HSEsol gives rhombohedral CdTiO3 (P = 6 GPa) a theoretical E_g of 4.65 eV. As measured, CdTiO3 (R-3) has a band gap of 4.0 eV (film, 151.04 nm, UV-Vis transmission).
r2SCAN+rVV10 gives monoclinic Sc4Bi2AsTe (P2/m, No. 10) a bulk modulus B_0 of 73 GPa.
r2SCAN predicts that orthorhombic SrSi6N8 (Imm2, No. 44) (evaluated at temperature T = 600 K) has a phonon frequency at 50% of cumulative κ_lat (grain size 100 nm) of 272 cm-1 and a phonon frequency at 90% of cumulative κ_lat (grain size 100 nm) of 539 cm-1.
r2SCAN+rVV10 predicts that CdS6I2 (C2/m) has a cadmium 4d occupation number per atom of 10, a cadmium 4d band centre (filled states only, valence band top at zero) of -7.98 eV, a sulfur 3p occupation number per atom of 4.0, an iodine 5p occupation number per atom of 5.5 and an iodine 5p band centre (filled states only, valence band top at zero) of -1.42 eV.
r2SCAN with HSE06 band edges gives Mg on Cu's site in Sr3Mg2Cu2As4 (P-3m1) (in the growth that favours it most) a formation energy in the +1 charge state with the Fermi level at the valence band maximum of 0.60 eV and a formation energy in the 0 charge state with the Fermi level at the valence band maximum of 1.56 eV.
r2SCAN+rVV10 gives orthorhombic K2PdBr2Cl2 (Cmmm, No. 65) a potassium 3p occupation number per atom of 6.0, a potassium 3p band centre (filled states only, valence band top at zero) of -12.30 eV, a palladium 4d occupation number per atom of 8.8, a palladium 4d band centre (filled states only, valence band top at zero) of -1.62 eV, a bromine 4p occupation number per atom of 5.5 and a bromine 4p band centre (filled states only, valence band top at zero) of -1.86 eV.
r2SCAN gives triclinic strontium cobalt niobium nitride (Sr3CoNbN4) (P-1, No. 2) a highest magnetic moment on any atom of 1.35 Bohr magnetons and a μ_0M_s of 0.00 T.
HSE06 gives trigonal Cr3SBr7 (P3m1, No. 156) a largest magnitude of the magnetisation integrated over one Cr-centred atomic sphere of 2.87 Bohr magnetons and a largest magnitude of the magnetisation integrated over one S-centred atomic sphere of 0.19 Bohr magnetons.
r2SCAN+U+rVV10 predicts that Rb2CuBrCl3 (Aea2) has a Cu magnetic moment of 0.57 Bohr magnetons and a Br magnetic moment of 0.10 Bohr magnetons.
r2SCAN with HSE06 band edges predicts that the point defect F(i) in orthorhombic potassium scandium fluoride (KSc2F7) (Cmmm, No. 65) has a trap depth E_c − E_t (0/+1) of 7.68 eV, a trap level E_t − E_v (-1/0) of 2.14 eV and a trap depth E_c − E_t (-1/0) of 6.20 eV.
r2SCAN+U gives NASICON-type MnTi4(PO4)6 (evaluated at temperature T = 300 K) a κ_L along a of 2.0 W/(m·K), a lattice thermal conductivity along the b axis of 2.0 W/(m·K) and a κ_L along c of 1.5 W/(m·K).
r2SCAN predicts that trigonal intermetallic V6CrFe2 (P-3m1, No. 164) has a spectral position of the reflectivity minimum of 440 nm and a R_min at the reflectivity dip of 57 %.
r2SCAN+rVV10 predicts that tetragonal actinium thallium oxide (AcTl2O) (P4/nmm, No. 129) has an Ac–O nearest-neighbor distance of 2.46 Å and a shortest Tl–Tl distance of 3.12 Å.
r2SCAN gives Sr3AuIn3Ge2 (P-62m) a germanium 4s occupation number per atom of 1.5, an E_F-referenced center of mass of the occupied Ge 4s partial DOS of -8.07 eV, a germanium 4p occupation number per atom of 3.5 and an E_F-referenced center of mass of the occupied Ge 4p partial DOS of -1.83 eV.
r2SCAN gives trigonal indium aluminum arsenide (In5AlAs6) (P3m1, No. 156) ([1-100] axis strained uniaxially by -2.25%) a strain energy of 3.603 meV/atom and a uniaxial stress (tension positive) of -1.847 GPa.
r2SCAN gives monoclinic LaVOTe2 (C2/m, No. 12) a mean Bader basin volume V_Bader of La of 20.4 Å³, a mean Bader basin volume V_Bader of V of 11.7 Å³, a mean Bader basin volume V_Bader of O of 13.2 Å³ and a mean Bader basin volume V_Bader of Te of 35.0 Å³.
r2SCAN+rVV10 predicts that La6Os2PtBr3 (C2/m) has an unscreened Drude plasma energy of 2.56 eV, a minimum unscreened plasma energy over polarizations of 0.85 eV, a first (lowest) plasmon energy of 10.81 eV, a solar absorptance of an opaque sample of 61 %, a VLT (10 nm film) of 44 % and a width of the hyperbolic region of 0.05 eV.
r2SCAN+rVV10 predicts that non-crystalline As24Ge9Sb21Se46 (remark: a learned potential made the glass) has an average As Born effective charge Z* of 0.28 e, an average Ge Born effective charge Z* of 2.34 e, an average Sb Born effective charge Z* of 2.45 e and an average Se Born effective charge Z* of -1.70 e.
r2SCAN+rVV10 predicts that triclinic cobalt titanium telluride (CoTi2Te5) (P-1, No. 2) has a highest magnetic moment on any atom of 1.65 Bohr magnetons, a μ_0M_s of 0.07 T, a magnitude of the spin polarisation P at the Fermi energy of 55 % and an energy gain of the FM state over the most stable alternative spin configuration of 10 meV per magnetic atom.
r2SCAN+rVV10 gives rhombohedral Si2O3Cl2 (R-3, No. 148) a mean Bader effective charge Q_B of Si of 3.30 e, a mean Bader effective charge Q_B of O of -1.69 e and a mean Bader effective charge Q_B of Cl of -0.77 e.
r2SCAN predicts that rhombohedral KRaY(BO3)2 (R3m, No. 160) has a mean Bader basin volume V_Bader of K of 18.1 Å³, a mean Bader basin volume V_Bader of Ra of 26.7 Å³, a mean Bader basin volume V_Bader of Y of 12.3 Å³, a mean Bader basin volume V_Bader of B of 1.6 Å³ and a mean Bader basin volume V_Bader of O of 16.0 Å³.
AM05 predicts that AuIn2 (Fm-3m) has a lowest zone-center optical phonon frequency (negative if imaginary) of 118.6 cm-1.
r2SCAN+rVV10 gives a ScNi2(111)/YGa2(0001) stack an interface separation energy of 3.29 J/m^2, a minimum interfacial distance of 2.41 Å and a contact potential difference of 0.40 eV.
r2SCAN+rVV10 with HSE06 band edges predicts that P-4m2 AlInP2(112) [zincblende (110)] on P-4m2 HgCdTe2(100) [zincblende (110)] has a valence band step from HgCdTe2 to AlInP2 of -0.39 eV and a conduction band step from HgCdTe2 to AlInP2 of 1.36 eV.
RPA+ on HSE06's orbitals gives carbon diffusing interstitially in Si (diamond-cubic, charge state 0) (remark: The program warned of gap_may_close) a migration energy E_m for 3D transport of 0.69 eV.
r2SCAN gives hexagonal intermetallic LaNiPt (P-6m2, No. 187) a perceptual lightness L* of 78, a CIE a* of -1, a yellowness (b*) of 0.00 and a chroma (C*_ab) of 1.
r2SCAN+U gives orthorhombic rubidium zinc plutonium fluoride (RbZnPuF6) (Imma, No. 74) an onset of opposite-spin states below the top of the valence band of 2.30 eV and a CBM offset between the two spin channels of 0.91 eV.
PBEsol predicts that the point defect W(Sr) (5-fold site) in tetragonal strontium oxide (Sr5O4) (I4/m, No. 87) (1-in-20 replacement) (remark: doubtful) has a ΔE_sub of 5.79 eV.
GW (G0W0@r2SCAN) gives α-TiNBr a quasiparticle weight at the valence band maximum of 0.73 and a quasiparticle renormalization factor Z at the CBM of 0.72.
r2SCAN+rVV10 gives trigonal Cm2SiI2 (P-3m1, No. 164) a transport spin polarization of 100 %.
r2SCAN with HSE06 band edges gives the point defect F(O) in tetragonal SrTiO3 (I4/mcm, No. 140) (8h site at (0.23, 0.73, 0), under the most favorable growth conditions for the defect) (remark: further charges may be stable; By its imaginary polar vibration the perfect crystal would distort at 0 K, and these numbers are for the undistorted form) an E_form (E_F at midgap) of -1.55 eV.
r2SCAN predicts that MgZrGa2 (P4/mmm) has a principal plasma energy ratio ħω_p,mid/ħω_p,max of 0.91, a solar absorptance α_s (flat surface) of 43 %, a visible light transmission (VLT) at 10 nm film thickness of 18 %, a plasmonic figure of merit −ε′/ε″ at 633 nm of 0.00, an optical reflectance for 633 nm light of 54 % and an absolute reflectance anisotropy between polarizations at 633 nm of 0 points.